* PbTe [Cmcm]: r2SCAN+rVV10 E above hull 49 meV atom⁻¹, cohesion energy 3.24 eV per atom, D$_{calc}$ 8.23 g/cc, SOC-corrected formation energy -0.358 eV per atom; vs experiment: PbTe (Fm-3m): cohesive energy 2.41 eV per atom (heats of formation), formation enthalpy -70.6 kJ/mol, or -0.366 eV per atom (at 298 K); PbTe (altaite, Fm-3m): density 8.164 g/cm³ (293 K)